Computed values

crystal, space group, case, measured, theory, remark, result
magnesium dititanate, C2/c, -, "MgTi2O5 (Cmcm): formation enthalpy -2509 kJ/mol (298 K, NIST-JANAF thermochemical tables)", DFT (r2SCAN), -, formation energy from the elements -3.27 eV/atom
Sr4BiAs2, I-42d, -, -, r2SCAN+rVV10, "metallic, and in good metals electrons carry most of the heat", K/G 2.26; P-wave velocity VP 3.37 km s⁻¹; vt 1.78 km s⁻¹; Debye sound velocity vD 1.99 km s⁻¹; Debye temperature 186 K; minimum phonon thermal conductivity 0.38 W/(m·K)
NaHf2Al7Si, P4/nmm, -, -, DFT (r2SCAN), -, ρ_calc 5.08 g/cm³; E_coh 4.32 eV/atom; DOS(EF) 0.222 per eV per atom
rock-salt yttrium monoantimonide, Fm-3m, conduction electrons, -, r2SCAN+SOC, "The undoped crystal's own electrons and holes change the coefficient by 10 μV/K or more up to 10²⁰ per cm³ at 300 K, up to 10²¹ at 600 K and up to 10²¹ at 900 K, and the second set's often at heavier doping and lower temperature too. Those values hang on the overlap, and on giving electrons and holes the same relaxation time. r2SCAN can close a real gap. HSE06 gives these bands no gap", Seebeck coefficient at 300 K and a carrier concentration of 1e+18 cm⁻³ -8 uV/K; Seebeck coefficient at 300 K and a carrier concentration of 1e+19 cm⁻³ -8 uV/K; Seebeck coefficient at 300 K and a carrier concentration of 1e+20 cm⁻³ -9 uV/K; Seebeck coefficient at 300 K and a carrier concentration of 1e+21 cm⁻³ -11 uV/K
Y3Sc2AlN6, C2/m, -, -, DFT (PBEsol), -, formation energy from the elements -1.68 eV/atom
BaIr2P2, I4/mmm, -, "superconducting temperature 2.1 K (by resistivity and magnetisation, on a polycrystal)", PBEsol+SOC, -, electron-phonon coupling strength 0.58; Σλ_ν/λ for the three lowest phonon branches (ν = 1–3) 34 %; critical temperature for superconductivity 2.1 K; anisotropic Tc 2.2 K; critical temperature Tc estimated with McMillan's equation 2.5 K; Tc^AD 2.5 K
SrMgPt, P4/nmm, -, -, DFT (r2SCAN), -, shear modulus G 26.0 GPa; elastic modulus (E) 66.9 GPa; lateral contraction ratio ν 0.29; ρ_calc 6.93 g/cm³; K 52.3 GPa; universal anisotropy index (5G_V/GR + KV/KR − 6) 0.48
Sr2ZnGeN, P21/m, -, -, DFT (r2SCAN), -, average volume per atom 23.3 Å^3/atom
Sr2PaP3, C2/c, -, -, DD-RSH-CAM with spin-orbit coupling, -, calculated energy band gap 1.10 eV
Sc4MnZn, P-1, -, -, DFT (r2SCAN), -, E_coh 3.58 eV/atom; ρ_calc 3.96 g/cm³
CsAcF4, P4/mmm, +3% uniaxial strain along [001], -, DFT (r2SCAN), -, frequency of the lowest Γ-point optical mode (negative values denote imaginary frequencies) 57.53 cm⁻¹; mean electronic dielectric constant ε∞ 2.248; isotropically averaged refractive index n(λ → ∞) 1.499; birefringence Δn (ne − no) -0.006
Pr2SiO4(CN2), P-1, -, -, DFT (r2SCAN), -, CBM effective mass 1.60 mₑ
TlBa2InI6, R3, -, -, r2SCAN+rVV10, -, convex hull distance ΔE_hull 96 meV per atom; E_coh 3.23 eV/atom; ρ_calc 4.51 g/cm³; formation energy per atom including spin-orbit coupling -1.380 eV/atom
Y3BiO3, C2/m, "Te replacing Bi (Te_{Bi}), in the growth that favours it most", -, r2SCAN with HSE06 band edges, -, formation energy at the VBM for charge state +1 -0.03 eV; formation energy at the VBM for charge state 0 0.53 eV; formation energy at the VBM for charge state -1 0.53 eV
rocksaline MgMoN2, -, -0.5% uniaxial strain along [11-20], -, DFT (PBEsol), -, harmonic mean of the directional hole effective masses 0.415 mₑ; strain energy 0.444 meV per atom; uniaxial tensile stress (negative in compression) -2.568 GPa
ScAg3Au12, P4/mmm, -, -, DFT (r2SCAN), -, Fermi-level DOS projected onto Sc 3d orbitals (per eV per Sc atom) 0.85; Fermi-level DOS projected onto Ag 4d orbitals (per eV per Ag atom) 0.025; Fermi-level DOS projected onto Au 5d orbitals (per eV per Au atom) 0.11